{"compound": "calcite-type ScBO₃", "space_group": "R-3c", "method": "PET-MAD-S 1.6 (machine-learned potential)", "mean phonon thermal conductivity κph at a temperature of 300 K [W m-1 K-1]": 15.97, "in-plane (⊥ c) lattice thermal conductivity at 300 K [W m-1 K-1]": 15.70, "c-axis lattice thermal conductivity at 300 K [W m-1 K-1]": 16.51, "average lattice thermal conductivity of the isotopically pure crystal at 300 K [W m-1 K-1]": 16.13, "experiment": "thermal conductivity = 23 W/(m K) (along c, 300 K, absolute steady-state longitudinal heat flow)"}
{"compound": "sphalerite (ZnS)", "system": "pressurized to 1.5 GPa", "method": "PET-OMAD-S+D3(BJ) (machine-learned potential)", "mean phonon thermal conductivity κph at a temperature of 300 K [W m-1 K-1]": 45.15, "average lattice thermal conductivity of the isotopically pure crystal at 300 K [W m-1 K-1]": 53.64, "experiment": "ZnS (F-43m) at ambient pressure: thermal conductivity = 27 W/(m K) (m-ZnS grade)"}
{"compound": "zinc-blende BP", "space_group": "F-43m", "method": "PET-OMat-S (machine-learned potential)", "mean phonon thermal conductivity κph at a temperature of 300 K [W m-1 K-1]": 407.0, "average lattice thermal conductivity of the isotopically pure crystal at 300 K [W m-1 K-1]": 454.4, "experiment": "thermal conductivity = 500 W/(m K) (cubic, 298 K)"}
{"compound": "half-Heusler LiZnP", "system": "pressurized to 12 GPa", "method": "PET-OMat-S (machine-learned potential)", "mean phonon thermal conductivity κph at a temperature of 300 K [W m-1 K-1]": 28.54, "average lattice thermal conductivity of the isotopically pure crystal at 300 K [W m-1 K-1]": 30.17}
{"compound": "Ga₂AlAs₃", "space_group": "I-4m2", "system": "uniaxial [100] strain of +0.75%", "method": "PET-MAD-S 1.6 (machine-learned potential)", "mean phonon thermal conductivity κph at a temperature of 300 K [W m-1 K-1]": 32.06, "in-plane (⊥ c) lattice thermal conductivity at 300 K [W m-1 K-1]": 35.88, "c-axis lattice thermal conductivity at 300 K [W m-1 K-1]": 24.44, "average lattice thermal conductivity of the isotopically pure crystal at 300 K [W m-1 K-1]": 32.63}
{"compound": "Al₂SbP", "space_group": "P-4m2", "method": "DFT (PBEsol)", "mean phonon thermal conductivity κph at a temperature of 300 K [W m-1 K-1]": 31.70, "in-plane (⊥ c) lattice thermal conductivity at 300 K [W m-1 K-1]": 35.43, "c-axis lattice thermal conductivity at 300 K [W m-1 K-1]": 24.23, "average lattice thermal conductivity of the isotopically pure crystal at 300 K [W m-1 K-1]": 32.43}
{"compound": "GaN", "system": "pressurized to 8 GPa", "method": "PET-MAD-S 1.6 (machine-learned potential)", "mean phonon thermal conductivity κph at a temperature of 300 K [W m-1 K-1]": 264.9, "in-plane (⊥ c) lattice thermal conductivity at 300 K [W m-1 K-1]": 259.1, "c-axis lattice thermal conductivity at 300 K [W m-1 K-1]": 276.6, "average lattice thermal conductivity of the isotopically pure crystal at 300 K [W m-1 K-1]": 356.3, "experiment": "GaN (P63mc): thermal conductivity = 2 W/(cm K) (single crystal, 1e+18 carriers per cm³, in the basal plane, 298 K, n-type, laser flash), thermal conductivity = 200 W/(m K) (single crystal, 1e+18 carriers per cm³, along c, 298 K, n-type, laser flash); GaN (hexagonal, P63mc) at ambient pressure: thermal conductivity = 210 W/(m K)"}
{"compound": "ilmenite MgSnO₃", "method": "PET-OMat-S (machine-learned potential)", "mean phonon thermal conductivity κph at a temperature of 300 K [W m-1 K-1]": 9.977, "in-plane (⊥ c) lattice thermal conductivity at 300 K [W m-1 K-1]": 10.41, "c-axis lattice thermal conductivity at 300 K [W m-1 K-1]": 9.103, "average lattice thermal conductivity of the isotopically pure crystal at 300 K [W m-1 K-1]": 10.19, "experiment": "MgSnO3 (phase not stated): thermal conductivity = 0.0808 W/(cm K) (321.7 K, bulk density 5.18 g/cm3, water absorption 0.26%), thermal conductivity = 0.0761 W/(cm K) (317.3 K, bulk density 5.18 g/cm3, water absorption 0.26%)"}
{"compound": "ZnO", "space_group": "F-43m", "method": "PET-OMAD-S (machine-learned potential)", "mean phonon thermal conductivity κph at a temperature of 300 K [W m-1 K-1]": 52.59, "average lattice thermal conductivity of the isotopically pure crystal at 300 K [W m-1 K-1]": 58.35, "experiment": "ZnO (P63mc): thermal conductivity = 60 W/(m K) (ceramic, 298 K, 0.5% porosity)"}
{"compound": "GaCl3", "space_group": "R-3c", "method": "DFT (PBEsol)", "remark": "doubtful", "mean phonon thermal conductivity κph at a temperature of 300 K [W m-1 K-1]": 2.017, "in-plane (⊥ c) lattice thermal conductivity at 300 K [W m-1 K-1]": 1.714, "c-axis lattice thermal conductivity at 300 K [W m-1 K-1]": 2.624, "average lattice thermal conductivity of the isotopically pure crystal at 300 K [W m-1 K-1]": 2.024}
{"compound": "rock-salt SrTe", "space_group": "Fm-3m", "system": "+1.6% biaxial strain in the (001) plane", "method": "PET-OMat-S (machine-learned potential)", "mean phonon thermal conductivity κph at a temperature of 300 K [W m-1 K-1]": 6.373, "in-plane (⊥ c) lattice thermal conductivity at 300 K [W m-1 K-1]": 5.868, "c-axis lattice thermal conductivity at 300 K [W m-1 K-1]": 7.384, "average lattice thermal conductivity of the isotopically pure crystal at 300 K [W m-1 K-1]": 6.550}
{"compound": "zinc-blende AlAs", "space_group": "F-43m", "method": "PET-OMat-S+D3(BJ) (machine-learned potential)", "mean phonon thermal conductivity κph at a temperature of 300 K [W m-1 K-1]": 76.05, "average lattice thermal conductivity of the isotopically pure crystal at 300 K [W m-1 K-1]": 76.05, "experiment": "thermal conductivity = 80 W/(m K) (zincblende)"}
{"compound": "LiF", "system": "ε_biax = -1% in the (111) plane", "method": "DFT (PBEsol)", "remark": "doubtful", "mean phonon thermal conductivity κph at a temperature of 300 K [W m-1 K-1]": 16.38, "in-plane (⊥ c) lattice thermal conductivity at 300 K [W m-1 K-1]": 16.44, "c-axis lattice thermal conductivity at 300 K [W m-1 K-1]": 16.25, "average lattice thermal conductivity of the isotopically pure crystal at 300 K [W m-1 K-1]": 16.50, "experiment": "unstrained LiF (Fm-3m): thermal conductivity = 0.1 W/(cm K) (273 K, lattice part, isotopically pure 7Li), thermal conductivity = 10 W/(m K) (single crystal, 273 K), thermal conductivity = 11.3 W/(m K) (300 K)"}
{"compound": "cubic BaF₂", "space_group": "Fm-3m", "method": "PET-OMAD-S (machine-learned potential)", "mean phonon thermal conductivity κph at a temperature of 300 K [W m-1 K-1]": 5.389, "average lattice thermal conductivity of the isotopically pure crystal at 300 K [W m-1 K-1]": 5.399, "experiment": "thermal conductivity = 11.7 W/(m K)"}
{"compound": "In₂AlN₃", "space_group": "Imm2", "method": "PET-OMat-S (machine-learned potential)", "mean phonon thermal conductivity κph at a temperature of 300 K [W m-1 K-1]": 59.38, "average lattice thermal conductivity of the isotopically pure crystal at 300 K [W m-1 K-1]": 59.97}
{"compound": "anatase HfO₂", "space_group": "I4₁/amd", "method": "PET-OMat-S+D3(BJ) (machine-learned potential)", "mean phonon thermal conductivity κph at a temperature of 300 K [W m-1 K-1]": 16.34, "in-plane (⊥ c) lattice thermal conductivity at 300 K [W m-1 K-1]": 19.80, "c-axis lattice thermal conductivity at 300 K [W m-1 K-1]": 9.416, "average lattice thermal conductivity of the isotopically pure crystal at 300 K [W m-1 K-1]": 16.40, "experiment": "HfO2 (phase not stated): thermal conductivity = 1.67 W/(m K) (311 K), thermal conductivity = 1.1 W/(m K) (298 K), thermal conductivity = 1.73 W/(m K) (ceramic)"}